With r2SCAN, we obtain for HoWB4 [Pbam] a vibrational entropy at 50 K of 4.8 J/(mol K), a vibrational entropy at 100 K of 21.0 J/(mol K), a vibrational entropy at 200 K of 57.0 J/(mol K), a vibrational entropy at 298 K of 90.6 J/(mol K), a vibrational entropy at 600 K of 172.2 J/(mol K) and a vibrational entropy at 1000 K of 243.0 J/(mol K).
With PBEsol, we obtain for GaAl2PAs2 [Imm2] a wavenumber of the lowest-lying optical phonon at the Brillouin zone centre (negative if imaginary) of 90.83 1/cm, an average linear thermal expansion coefficient at 300 K of 4.254 ppm/°C, a macroscopic Grüneisen parameter at 300 K of 0.583, a heat capacity Cp at 300 K of 132.30 J/(mol K) and an entropy (298.15 K) of 164.16 J/(mol K).
Calculations on Ca3AgSn3Bi2 [P-62m] with r2SCAN+rVV10 yield a distance to the convex hull of 64 meV atom⁻¹, an energy of cohesion of 3.36 eV atom⁻¹, a DOS at the Fermi level of 0.44 per eV per atom, a bare electronic specific heat coefficient γ of 9.36 mJ/(mol K²), a calculated density of 6.57 g cm⁻³ and a formation energy per atom including spin-orbit coupling of -0.545 eV atom⁻¹.
Calculations on BaLaOF3 [P4/nmm] with r2SCAN, quasi-harmonic to first order, at constant pressure, with the electrons' part, if any yield a Cp(300 K) from r2SCAN of 139.2 J/(mol K).
With r2SCAN, we obtain for Hf4NiRh [I422] a distance to the convex hull of 35 meV atom⁻¹, an energy of cohesion of 6.38 eV atom⁻¹, a DOS at the Fermi level of 1.32 per eV per atom, a bare electronic specific heat coefficient γ of 18.66 mJ/(mol K²), a calculated density of 13.11 g cm⁻³ and a formation energy per atom including spin-orbit coupling of -0.460 eV atom⁻¹.
Calculations on V4WMn [P2/m] with r2SCAN yield a distance to the convex hull of 44 meV atom⁻¹, an energy of cohesion of 5.04 eV atom⁻¹, a DOS at the Fermi level of 0.83 per eV per atom, a bare electronic specific heat coefficient γ of 11.76 mJ/(mol K²), a calculated density of 9.01 g cm⁻³ and a formation energy per atom including spin-orbit coupling of -0.058 eV atom⁻¹.
Calculations on In8SnBi2 [Immm] with r2SCAN yield an energy of cohesion of 2.42 eV atom⁻¹, a DOS at the Fermi level of 0.39 per eV per atom, a bare electronic specific heat coefficient γ of 10.0 mJ/(mol K²), a calculated density of 7.65 g cm⁻³ and a formation energy per atom including spin-orbit coupling of 0.043 eV atom⁻¹.
With PBEsol+DMFT, we obtain for CaCo2Sn2 [I4/mmm] an electronic specific heat coefficient of 9.050 mJ/(mol K²).
Calculations on La4MgAgZn2 [R-3m] with r2SCAN yield a distance to the convex hull of 25 meV atom⁻¹, an energy of cohesion of 3.15 eV atom⁻¹, a DOS at the Fermi level of 0.95 per eV per atom, a bare electronic specific heat coefficient γ of 17.84 mJ/(mol K²) and a calculated density of 6.09 g cm⁻³.
With r2SCAN+U, we obtain for pyrochlore Tl2Mn2O7 a vibrational entropy at 50 K of 23 J/(mol K), a vibrational entropy at 100 K of 64 J/(mol K), a vibrational entropy at 200 K of 150 J/(mol K), a vibrational entropy at 298 K of 226 J/(mol K), a vibrational entropy at 600 K of 392 J/(mol K) and a vibrational entropy at 1000 K of 525 J/(mol K).
With r2SCAN, we obtain for CaPdSeO6 [P312] a constant-volume heat capacity (Cv, 50 K) of 17.1 J/(mol K), a constant-volume heat capacity (Cv, 100 K) of 53.1 J/(mol K), a constant-volume heat capacity (Cv, 200 K) of 118.8 J/(mol K), a constant-volume heat capacity (Cv, 298 K) of 159.3 J/(mol K), a constant-volume heat capacity (Cv, 600 K) of 204.3 J/(mol K) and a constant-volume heat capacity (Cv, 1000 K) of 216.9 J/(mol K).
With r2SCAN, we obtain for Ca4Ru6O19 [I23] a constant-volume heat capacity (Cv, 50 K) of 81 J/(mol K), a constant-volume heat capacity (Cv, 100 K) of 218 J/(mol K), a constant-volume heat capacity (Cv, 200 K) of 435 J/(mol K), a constant-volume heat capacity (Cv, 298 K) of 551 J/(mol K), a constant-volume heat capacity (Cv, 600 K) of 670 J/(mol K) and a constant-volume heat capacity (Cv, 1000 K) of 705 J/(mol K).
Calculations on Sr2Ni(SeO3)3 [P-1] with r2SCAN+U yield a vibrational entropy at 50 K of 34 J/(mol K), a vibrational entropy at 100 K of 112 J/(mol K), a vibrational entropy at 200 K of 250 J/(mol K), a vibrational entropy at 298 K of 357 J/(mol K), a vibrational entropy at 600 K of 584 J/(mol K) and a vibrational entropy at 1000 K of 765 J/(mol K).
With r2SCAN, we obtain for Sc3ZnGa3 [C2/m] a distance to the convex hull of 25 meV atom⁻¹, an energy of cohesion of 3.78 eV atom⁻¹, a DOS at the Fermi level of 0.48 per eV per atom, a bare electronic specific heat coefficient γ of 7.98 mJ/(mol K²) and a calculated density of 5.16 g cm⁻³.
Calculations on Ba2AgAl3Sn4 [P-4m2] with r2SCAN yield a distance to the convex hull of 41 meV atom⁻¹, an energy of cohesion of 3.46 eV atom⁻¹, a DOS at the Fermi level of 0.31 per eV per atom, a bare electronic specific heat coefficient γ of 7.2 mJ/(mol K²), a calculated density of 5.73 g cm⁻³ and a formation energy per atom including spin-orbit coupling of -0.386 eV atom⁻¹.
With PBEsol+DMFT, we obtain for RuO2 [P42/mnm] an electronic specific heat coefficient of 14.409 mJ/(mol K²). As measured, RuO2 (P42/mnm) has a Sommerfeld coefficient of 5.13 mJ/(mol K²) (from 1.1 to 10 K, from the heat capacity, on a single crystal).
Calculations on amorphous As34Te66 with r2SCAN+rVV10 (remark: a learned potential made the glass) yield a phonon entropy at 300 K of 5.77 k_B per atom and a zero-point energy of 19.7 meV atom⁻¹.
With PBEsol+DMFT, we obtain for Nb3Co8Pt [P3m1] (at 12 GPa) an electronic specific heat coefficient of 55.28 mJ/(mol K²).
Calculations on Np2Se5 [P42/nmc] with r2SCAN yield a constant-volume heat capacity (Cv, 50 K) of 79.8 J/(mol K), a constant-volume heat capacity (Cv, 100 K) of 137.9 J/(mol K), a constant-volume heat capacity (Cv, 200 K) of 163.8 J/(mol K), a constant-volume heat capacity (Cv, 298 K) of 169.4 J/(mol K), a constant-volume heat capacity (Cv, 600 K) of 173.6 J/(mol K) and a constant-volume heat capacity (Cv, 1000 K) of 174.3 J/(mol K).
With PBEsol+DMFT, we obtain for V2CAs2 [R-3m] an electronic specific heat coefficient of 9.485 mJ/(mol K²).
Calculations on Cr2ZnC [P63/mmc] with r2SCAN yield a distance to the convex hull of 73 meV atom⁻¹, an energy of cohesion of 3.99 eV atom⁻¹, a DOS at the Fermi level of 0.51 per eV per atom, a bare electronic specific heat coefficient γ of 4.80 mJ/(mol K²) and a calculated density of 6.67 g cm⁻³.
Calculations on Y2Cu3Al [Fmmm] with r2SCAN yield a distance to the convex hull of 75 meV atom⁻¹, an energy of cohesion of 4.21 eV atom⁻¹, a DOS at the Fermi level of 0.68 per eV per atom, a bare electronic specific heat coefficient γ of 9.54 mJ/(mol K²) and a calculated density of 5.70 g cm⁻³.
Calculations on Tl3RhPa2Se6 [C2/m] with r2SCAN+rVV10 yield a distance to the convex hull of 24 meV atom⁻¹, an energy of cohesion of 4.61 eV atom⁻¹, a DOS at the Fermi level of 0.38 per eV per atom, a bare electronic specific heat coefficient γ of 10.6 mJ/(mol K²), a calculated density of 9.02 g cm⁻³ and a formation energy per atom including spin-orbit coupling of -1.022 eV atom⁻¹.
Calculations on ZnVSiO5 [P-1] with r2SCAN+U yield a vibrational entropy at 50 K of 7.2 J/(mol K), a vibrational entropy at 100 K of 29.6 J/(mol K), a vibrational entropy at 200 K of 83.2 J/(mol K), a vibrational entropy at 298 K of 132.0 J/(mol K), a vibrational entropy at 600 K of 244.0 J/(mol K) and a vibrational entropy at 1000 K of 338.4 J/(mol K).
With r2SCAN+rVV10, we obtain for Sr3Bi2Se6 [R-3m] a vibrational entropy at 50 K of 75 J/(mol K), a vibrational entropy at 100 K of 197 J/(mol K), a vibrational entropy at 200 K of 365 J/(mol K), a vibrational entropy at 298 K of 470 J/(mol K), a vibrational entropy at 600 K of 659 J/(mol K) and a vibrational entropy at 1000 K of 799 J/(mol K).
With PET-OMAD-S (machine-learned potential), we obtain for ordered Ga0.5Al0.5P [P21/m] a wavenumber of the lowest-lying optical phonon at the Brillouin zone centre (negative if imaginary) of 59.21 1/cm, an average linear thermal expansion coefficient at 300 K of 4.626 ppm/°C, a macroscopic Grüneisen parameter at 300 K of 0.592, a heat capacity Cp at 300 K of 42.94 J/(mol K) and an entropy (298.15 K) of 49.58 J/(mol K).
Calculations on TiMoRu6 [P4/mmm] with PBEsol yield a wavenumber of the lowest-lying optical phonon at the Brillouin zone centre (negative if imaginary) of 126.8 1/cm, an average linear thermal expansion coefficient at 300 K of 8.111 ppm/°C, a macroscopic Grüneisen parameter at 300 K of 2.469, a heat capacity Cp at 300 K of 199.04 J/(mol K) and an entropy (298.15 K) of 265.44 J/(mol K).
Calculations on TaNiP [Pnma] with r2SCAN yield a constant-volume heat capacity (Cv, 50 K) of 14.1 J/(mol K), a constant-volume heat capacity (Cv, 100 K) of 36.9 J/(mol K), a constant-volume heat capacity (Cv, 200 K) of 59.1 J/(mol K), a constant-volume heat capacity (Cv, 298 K) of 66.6 J/(mol K), a constant-volume heat capacity (Cv, 600 K) of 72.6 J/(mol K) and a constant-volume heat capacity (Cv, 1000 K) of 74.1 J/(mol K).
Calculations on V4Ru3Rh [P4/mmm] with r2SCAN yield a distance to the convex hull of 69 meV atom⁻¹, an energy of cohesion of 5.67 eV atom⁻¹, a DOS at the Fermi level of 0.79 per eV per atom, a bare electronic specific heat coefficient γ of 14.88 mJ/(mol K²) and a calculated density of 9.34 g cm⁻³.
With r2SCAN, we obtain for TiNb3Mn4 [P4/mmm] an energy of cohesion of 4.63 eV atom⁻¹, a DOS at the Fermi level of 0.47 per eV per atom, a bare electronic specific heat coefficient γ of 8.96 mJ/(mol K²) and a calculated density of 8.15 g cm⁻³.
Calculations on VMo2PtS8 [P2/m] (on the lattice of VMo2PtSe8) with PBEsol+DMFT yield an electronic specific heat coefficient of 39.47 mJ/(mol K²).
Calculations on Ti2WB6 [R-3m] with PBEsol+DMFT yield an electronic specific heat coefficient of 6.264 mJ/(mol K²).